Simulation summary

formula  symmetry  method  result  measured
Cl1 Lu3 O4  Cmcm  r²SCAN  density 8.06 g/cm³; energy above competing phases 32 meV/atom; cohesive energy 6.81 eV/atom  -
CaC2-type YC2  -  GGA-PBEsol  volume 13 Å³ per atom  volume = 13.95 Å³/atom (diffraction)
barium chromium osmium oxide (Ba2CrOsO6)  P63/mmc  r²SCAN linear response  magnon bandwidth by linear response 164 meV; Curie-Weiss temperature by linear response -797 K; magnon speed by linear response 51.8 km/s  -
aluminum gallium nitride (Al2GaN3)  I4/mmm  GLLB-SC  hole mass (harmonic mean over directions) 0.833 m_e  -
Hf2ZrTiO8  C222  PBEsol+U  electron effective mass 0.84 electron masses  -
zirconium iridium silicide (ZrIrSi3)  I4mm  GGA-PBEsol  formation energy -0.6 eV per atom  -
Br1 S1 Ti1  P21/m  r²SCAN  calculated band gap 0.0 eV  -
C1 N2 Nb1 Zr2  P3m1  GGA-PBEsol  formation energy -1.5 eV per atom  -